DFT results

## Cu2ZnGeTeS3 in Cm, (010) surface, ending in S over Cu, from the bulk band edges
r2SCAN results
VBM depth below vacuum: 5.29 eV

## Sc4Pd2In5 in Pbam
r2SCAN results
crystallographic density Dx: 6.93 g cm⁻³
energy relative to competing phases: 16 meV/atom
cohesive energy per atom: 3.98 eV atom⁻¹
DOS at the Fermi level: 0.59 per eV per atom

## Rb2GeBr2Cl4 in I4/mmm
r2SCAN+rVV10 results
electron DOS effective mass: 0.45 m₀
NC (300 K): 7.7e+18 per cm³
energy separation to the next conduction band: 4.30 eV
hole effective mass: 1.6 m₀
density of states effective mass of holes: 4.1 m₀
NV (300 K): 2.1e+20 per cm³

## BaAu2GeSe2S2 in C2
r2SCAN+rVV10 results
average partial charge on barium by Bader partitioning: 1.54 e
average partial charge on gold by Bader partitioning: 0.02 e
average partial charge on germanium by Bader partitioning: 1.20 e
average partial charge on selenium by Bader partitioning: -0.62 e
average partial charge on sulfur by Bader partitioning: -0.77 e

## 3C-SiC in F-43m, B on C's site next to a vacancy of C
HSE06 results
association energy for B_C⁻ + V_C²⁺ -> (B_C–V_C)⁺ (positive = bound): 1.15 eV
association energy for B_C⁻ + V_C⁺ -> (B_C–V_C)⁰ (positive = bound): 0.87 eV
association energy for B_C⁻ + V_C⁰ -> (B_C–V_C)⁻ (positive = bound): 0.64 eV

## Sn2W2S3Se5 in Pm
HSE06 results
theoretical Eg: 0.00 eV

## AgBi3 in Imm2
r2SCAN+rVV10 results
crystallographic density Dx: 10.61 g cm⁻³
energy relative to competing phases: 164 meV/atom
cohesive energy per atom: 2.54 eV atom⁻¹
DOS at the Fermi level: 0.43 per eV per atom

## Co3In7 in Im-3m
AM05 results
mean density of states in a window of roughly ±0.4 eV centred on EF: 0.859 states/eV per atom
near-EF spin polarization: -44.02 %
maximum local spin moment: 0.697 μB

## 3R-tungsten disulfide in R3m, n-type carriers
HSE06 + SOC results
peak thermoelectric power factor per relaxation time at 300 K: 23 ×10¹⁰ W/(m K² s)
peak thermoelectric power factor per relaxation time at 600 K: 65 ×10¹⁰ W/(m K² s)
peak thermoelectric power factor per relaxation time at 900 K: 110 ×10¹⁰ W/(m K² s)

## Mg2CdZn3Te6 in P3m1, +2.4% biaxial strain in the (0001) plane
r2SCAN+D4 results
remark: without LO-TO splitting
highest phonon wavenumber at q = 0 (without LO–TO splitting): 283 cm-1

## amorphous Sb23As17Se60
r2SCAN+D3 results
remark: a learned potential made the glass; the network and its density may be an artifact of the potential
theoretical gap without tail states: 1.493 eV

## Na2Pb2S3 in C2/m, under uniaxial strain of +1.5% in the [001] direction, other dimensions fixed
optB88-vdW results
theoretical smallest direct gap: 1.361 eV

## β-cadmium diphosphide in P43212, at T = 300 K
r2SCAN results
lattice thermal conductivity κL: 8.3 W/m·K
isotopically pure lattice thermal conductivity: 8.5 W/m·K
lattice thermal conductivity at a grain size of 100 nm: 2.6 W/m·K
phononic thermal diffusivity: 5.3 mm²/s
isochoric heat capacity per unit volume: 1.56 MJ/(m³ K)
heat-capacity-weighted anharmonic phonon linewidth as a percentage of frequency: 1.1
measured: thermal conductivity = 15 W/(m K) (single crystal, 300 K)

## CaCu5-type YNi5
r2SCAN + SOC results
μ₀M_spin: 0.27 T

## ordered Cd0.25Zn0.75O(110) in Pmn21, top layer CdO, then ZnO
r2SCAN results
surface energy σ: 1.08 J m⁻²

## Sc2WRu3 in P-3m1
r2SCAN results
reflectance at 450 nm: 57 %
reflectance at 550 nm: 57 %
reflectance at 633 nm: 57 %
reflectance at 650 nm: 57 %

## Cs2HfF4Br2 in C2/m, +1% biaxial strain in the (001) plane
PBEsol results
E_strained − E_unstrained: 0.227 meV/atom
average of the two in-plane principal stresses (tension taken as positive): 0.223 GPa

## Ba6P2NF3 in C2/m
r2SCAN+rVV10 results
electron effective mass m*: 0.64 m₀

## RbTlGeSe2S in C2/m
r2SCAN+rVV10 results
electron DOS effective mass: 1.9 m₀
NC (300 K): 6.4e+19 per cm³
energy separation to the next conduction band: 0.56 eV
hole effective mass: 1.1 m₀
density of states effective mass of holes: 2.9 m₀
NV (300 K): 1.3e+20 per cm³

## MgY6Ru5(001) in Immm, thickness t = 14.4 Å
HSE06 results
mean density of states in a window of roughly ±0.2 eV centred on EF: 0.562 states/eV per atom

## ScPuSe2 in R-3m
r2SCAN results
average partial charge on scandium by Bader partitioning: 1.64 e
average partial charge on plutonium by Bader partitioning: 1.29 e
average partial charge on selenium by Bader partitioning: -1.47 e

## MgZnGeS4 in I-4
r2SCAN results
minimum optical phonon frequency ω_min at the Γ point (imaginary modes negative): 108.3 cm-1
mean high-frequency relative permittivity: 5.032
long-wavelength refractive index n∞ averaged over polarisation directions: 2.243
birefringence n∥ − n⊥ relative to the optic axis: 0.079

## MnNiGa2 in P4/mmm
r2SCAN results
number of electrons in occupied 4p states per Ga atom: 2.5
DOS-weighted average of E − EF over occupied Ga 4p states: -4.40 eV

## ordered Mg0.8Cd0.2Se in Cmc21
HSE06 results
theoretical smallest valence-to-conduction band separation at the same k-point: 3.15 eV

## NbW2S4Te2 in Cm
r2SCAN+D3(BJ) results
remark: without LO-TO splitting
highest phonon wavenumber at q = 0 (without LO–TO splitting): 396 cm-1

## gadolinium pyrogermanate (Gd2Ge2O7) in P41212
r2SCAN results
effective mass of holes in the a–b plane: 6.8 m₀
hole effective mass along c: 15 m₀

## Cd2ZnTe2Se in Cmc21, Te-site F (FTe)
HSE06 results
transition level ε(+/−) measured from the VBM: 1.42 eV
transition level ε(+/−) measured down from the CBM: 0.33 eV

## Ti6MnFe5 in Cmmm
r2SCAN results
real part of the dielectric constant at a wavelength of 633 nm: 25
Im(ε) at 633 nm: 39

## La4FeOS6 in P63mc
r2SCAN results
zz component of the Fe electric-field-gradient tensor in its principal axis system: 15.4 ×10²¹ V/m²
(Vxx − Vyy)/Vzz at the Fe site: 0.02
zz component of the O electric-field-gradient tensor in its principal axis system: 0.78 ×10²¹ V/m²
(Vxx − Vyy)/Vzz at the O site: 0.18
unsigned quadrupole coupling constant (QCC) of O: 0.484 MHz
highest pure quadrupole resonance frequency of oxygen: 0.144 MHz

## C10H8Cl2HgN2S2 in C2/c
HSE06 results
theoretical smallest valence-to-conduction band separation at the same k-point: 4.43 eV
theoretical energy gap including spin-orbit interaction: 4.40 eV
theoretical spin-orbit-corrected direct band-gap energy: 4.43 eV

## ordered MgTe0.75S0.25 in Pmm2, n-type carriers
HSE06 + SOC results
S (600 K, doping 1e+18 cm⁻³): -412 μV K⁻¹
S (600 K, doping 1e+19 cm⁻³): -221 μV K⁻¹
S (600 K, doping 1e+20 cm⁻³): -78 μV K⁻¹

## LaPtCuAl2 in P4/nmm
r2SCAN results
zz component of the La electric-field-gradient tensor in its principal axis system: 9.46 ×10²¹ V/m²
(Vxx − Vyy)/Vzz at the La site: 0.00
unsigned quadrupole coupling constant (QCC) of La: 47.1 MHz
highest pure quadrupole resonance frequency of lanthanum: 10.1 MHz
zz component of the Cu electric-field-gradient tensor in its principal axis system: 1.21 ×10²¹ V/m²
(Vxx − Vyy)/Vzz at the Cu site: 0.00